First-principles data

crystal  space group  case  method  remark  result  lab value
C8F18Li18Mn4Ni3O24Zn  P-1  -  HSE06  -  computed band gap 3.88 eV  -
Mg3Pt3Zn2  Immm  -  r²SCAN  -  formation energy from the elements -0.73 eV per atom  -
C13H4F5N  P-1  -  r2SCAN+rVV10  -  energy offset between the first and second valence bands 0.10 eV  -
SC16 GaAs  Pa-3  -  MS2  doubtful: it includes the strain energy of another functional's geometry  formation energy from the elements -0.21 eV per atom  GaAs (F-43m): formation enthalpy = -87.7 kJ/mol (298 K, tin solution calorimetry)
HfNbSi  I4/mmm  -  r²SCAN  -  imaginary part of the dielectric constant due to interband transitions at 0.5 eV 41; imaginary part of the dielectric constant due to interband transitions at 0.75 eV 34; imaginary part of the dielectric constant due to interband transitions at 1 eV 34; imaginary part of the dielectric constant due to interband transitions at 1.25 eV 30; imaginary part of the dielectric constant due to interband transitions at 1.5 eV 28; imaginary part of the dielectric constant due to interband transitions at 2 eV 24  -
AlCu2GaY  P4/nmm  -  r²SCAN  -  Ga 4p orbital occupancy per atom 2.7; occupied Ga 4p band centre relative to EF -2.56 eV; Al 3p orbital occupancy per atom 2.5; occupied Al 3p band centre relative to EF -3.02 eV  -
junction between InP and In0.8125Ga0.1875As0.6875P0.3125 on a (001) InAs0.0625P0.9375 substrate  -  -  HSE06 with spin–orbit coupling  -  conduction band offset (second layer relative to the first layer) -0.279 eV; valence band offset (first layer relative to the second layer) -0.357 eV; computed energy gap of the first layer 1.362 eV; computed energy gap of the second layer 0.726 eV  -
Fm-3m LaTe(100) on P6/mmm TaB2(10-12)  -  -  r2SCAN+rVV10  -  W_sep 2.10 J/m^2; shortest interatomic distance across the interface 2.94 Å; contact potential difference Φ(film) − Φ(substrate) -1.00 eV  -
In2AlP3  I-4m2  -  HSE06  -  computed band gap 2.16 eV  -
ordered Na1.5Li0.5Se  P-4m2  -  HSE06+BSE  -  n at 589 nm including e–h interaction 2.433  -
Al2As3B  P3m1  -  PET-OMAD-S+D3(BJ) (machine-learned potential)  -  formation energy from the elements -0.05 eV per atom  -
Bi2HfMgPt2  I-42d  (110) surface, 9.1 Å film  r2SCAN-L  doubtful: it includes the strain energy of another functional's geometry  surface energy 0.95 J/m^2  -
O2Pu2S  P-3m1  +0.8% uniaxial strain along [0001]  optPBE-vdW  without LO-TO splitting  highest Γ-point phonon frequency 384 cm^-1  -
La2ScIn2  C2/m  -  r²SCAN  -  density of states at the Fermi level 0.69 per eV per atom  -
InS2SbSe  P2_1/m  -  SCAN+rVV10  -  computed band gap 1.21 eV  -
O24P6Ta3V  P1  -  HSE06  -  computed band gap 3.40 eV  -
Al10Ru2Y  Cmcm  -  r²SCAN  -  bulk modulus K 124 GPa  -
orthorhombic FeAs2(101) covered by cubic LiGa(100)  -  -  r2SCAN+rVV10  -  shortest interatomic distance across the interface 2.52 Å; interface dipole (ID) -1.23 eV  -
As2Hg  P6_3/mmc  -  HSE06  -  computed band gap 0.00 eV  -
BCsH4  P4_2/nmc  -  r²SCAN  -  E_above_hull 0.0 meV/atom; E_coh 3.16 eV per atom; density ρ 2.49 g/cm3  BCsH4 (fcc, Fm-3m): density = 2.404 g/cm³ (298 K)
Au4Si4Y3  Immm  -  r²SCAN  -  DOS at EF with SOC 0.32 per eV per atom  -
Na4O4Pb  P-1  -  r²SCAN  -  computed band gap 1.81 eV  -
O5Si2Sr  Cmce  -  r2SCAN shifted to the HSE06 gap  -  threshold energy for direct absorption of 1 per micrometer 7.04 eV; computed energy difference ΔE (absorption onset minus band gap) 0.81 eV; threshold energy for direct absorption of 10 per micrometer 8.44 eV; 589 nm absorption coefficient due to k-conserving transitions 0.00 per μm; theoretical maximum power conversion efficiency of a 0.5 μm thick solar cell from direct absorption 0.0 %  -
UNp2O6  Immm  -  r2SCAN+U  -  absolute value of the spin moment μS at the U site (SOC included) 1.59 μB; absolute value of the spin moment μS at the Np site (SOC included) 2.56 μB; net spin magnetic moment including spin–orbit interaction 7.63 μB per formula unit  -